Simulation summary

GaNi in Cmcm, constrained to the NbGa lattice | HSE06 | calculated energy gap 0.00 eV
MgLaNi4 in F-43m, +1.5% biaxial strain in the (001) plane | LDA | calculated energy gap 0.00 eV; vs experiment: unstrained MgLaNi4 (F-43m): band gap 0 eV (a metal, no gap)
Zn2HgSSe2 in Cmc21 | HSE06 | calculated energy gap 1.78 eV
PdPtSe₄ in P2₁/c, +3% equibiaxial strain in (001) | GGA-PBEsol | calculated energy gap 0.00 eV